Fe3VTa2 (No. 166), biaxially strained by +4.5% in the (0001) plane by PBEsol+DMFT => Sommerfeld coefficient γ 23.682 mJ/(mol K²)
Pd3Ir2Co (No. 155) by PBEsol+DMFT => Sommerfeld coefficient γ 42.822 mJ/(mol K²)
MoP (No. 62) by PBEsol+DMFT => Sommerfeld coefficient γ 2.776 mJ/(mol K²); vs experiment: MoP (P-6m2): Sommerfeld coefficient 2.38 mJ/(mol K²) (from the heat capacity, on a single crystal)
SnNi8As2 (No. 2), (001) slab, 6.0 Å thick film by PBEsol+DMFT => Sommerfeld coefficient γ 44.86 mJ/(mol K²)
AgNi2Zr2 (No. 127) by PBEsol+DMFT => Sommerfeld coefficient γ 8.785 mJ/(mol K²)
FeMn5, slab model of the (010) surface, about 11 Å thick, with vanadium in place of the outermost manganese by PBEsol+DMFT => Sommerfeld coefficient γ 36.966 mJ/(mol K²)
MoTa7 (No. 123) by PBEsol+DMFT => Sommerfeld coefficient γ 22.816 mJ/(mol K²)
PtPdGe (No. 119) by PBEsol+DMFT => Sommerfeld coefficient γ 2.028 mJ/(mol K²)
Al2Co3Si (No. 123), (110) slab, 3.9 Å thick film by PBEsol+DMFT => Sommerfeld coefficient γ 48.036 mJ/(mol K²)
V2CO (No. 160) by PBEsol+DMFT => Sommerfeld coefficient γ 7.668 mJ/(mol K²)
Li3Ni (No. 123) by PBEsol+DMFT => Sommerfeld coefficient γ 8.444 mJ/(mol K²)
MnTiLaB2 (No. 22) by PBEsol+DMFT => Sommerfeld coefficient γ 25.260 mJ/(mol K²)
Mn2Sc (No. 227) by PBEsol+DMFT => Sommerfeld coefficient γ 15.960 mJ/(mol K²)
BiNi2 (No. 227) by PBEsol+DMFT => Sommerfeld coefficient γ 39.66 mJ/(mol K²)
NiAl7 (Fm-3m) by PBEsol+DMFT => Sommerfeld coefficient γ 8.480 mJ/(mol K²)
Fe2MnTi3 (No. 123), at 2 gigapascals by PBEsol+DMFT => Sommerfeld coefficient γ 21.402 mJ/(mol K²)